Simulation summary

1. AuSb (Fm-3m, no. 225): r2SCAN orbital-resolved DOS at EF for Au 5d (eV⁻¹ per Au atom) 0.13, orbital-resolved DOS at EF for Sb 5s (eV⁻¹ per Sb atom) 0.034, orbital-resolved DOS at EF for Sb 5p (eV⁻¹ per Sb atom) 0.66
2. α-NaFeO2-type potassium bismuth sulfide: r2SCAN+rVV10 cell volume per atom 26.8 Å3/atom; vs lab value: volume = 27.18 Å³/atom (293 K, diffraction)
3. LiTiSiN3 (Cc): r2SCAN E_form -1.36 eV/atom
4. CrSiF6 (P-1, no. 2), 300 K: r2SCAN+U frequency at 50% cumulative lattice thermal conductivity for 100 nm grains 73 cm^-1, frequency at 90% cumulative lattice thermal conductivity for 100 nm grains 419 cm^-1
5. inverse spinel nickel cobaltite (Imma, no. 74): r2SCAN+U shifted to the HSE06 gap refractive index n (λ → ∞) 2.39, optical permittivity ε_opt 5.73, RI at 589 nm 2.53, long-wavelength birefringence 0.057, Δn at 589 nm 0.079, Abbe number Vd 14
6. TbCu2Ga3 (P6/mmm): r2SCAN cell volume per atom 16.1 Å3/atom
7. Ti2HfCaO7 (P-1, no. 2), Nb_Hf defect, Wyck. 2i, x/a = 0.5, y/b = 0.76, z/c = 0.97: r2SCAN with HSE06 band edges free-to-bound emission linewidth at 300 K (hole capture in charge state 0) 0.49 eV
8. CsCl-type CoSi (Pm-3m): PBEsol cell volume per atom 10.4 Å3/atom
9. LiCdPSe4 (I-4): PBEsol calculated minimum direct energy gap 2.024 eV
10. Mn3B4 (Immm, no. 71), (011) facet, top layer half a plane of Mn, then Mn and B: r2SCAN sphere-integrated magnetic moment of the topmost manganese atoms 3.10 μ_B
11. Al2Cu5V (P4/mmm, no. 123): r2SCAN + SOC magneto-crystalline anisotropy energy density K_MCA -0.042 MJ/m³, anisotropy energy E_ani -0.027 meV per magnetic atom
12. Pd3Te (I-4, no. 82): r2SCAN cell volume per atom 17.4 Å3/atom
13. ZnTiSbP3O12 (R3c, no. 161): r2SCAN shifted to the HSE06 gap calculated blueshift of the absorption onset from the bandgap 0.04 eV, photon energy at which the direct absorption coefficient reaches 10 μm⁻¹ 2.48 eV, direct-transition absorption coefficient α(589 nm) 0.00 per μm, theoretical maximum power conversion efficiency of a 0.5 μm thick solar cell from direct absorption 11.7 %
14. cubic BeS(100) covered by cubic Al(111), lattice match 2: r2SCAN+rVV10 (remark: this method failed a lab check: work of separation) work of separation 0.803 J/m2
15. PdPt6Ti (P4/mmm, no. 123), +2% biaxial strain parallel to (001), zero out-of-plane strain: LAK DOS near EF (about ±0.2 eV) 0.890 states/eV per atom
16. In2Cu2Ag2TiZr (P-4m2, no. 115): HSE03+SOC calculated bandgap energy 0.00 eV